Calculated properties

rock-salt rubidium iodide (RbI) [Fm-3m] by DFT (r2SCAN) → mean linear thermal expansion coefficient at 300 K 39.12 10⁻⁶/K, mean Grüneisen parameter at 300 K 1.601, heat capacity at constant pressure at 300 K 52.32 J/(mol K), entropy at 298.15 K 117.12 J/(mol K) [experiment: linear thermal expansion coefficient 41.5 10⁻⁶/K (300 K), Grüneisen parameter 1.5 (expansion), heat capacity 12.5 cal/(mol K) (298 K), standard entropy 118 J/(mol K) (cubic, 298 K)]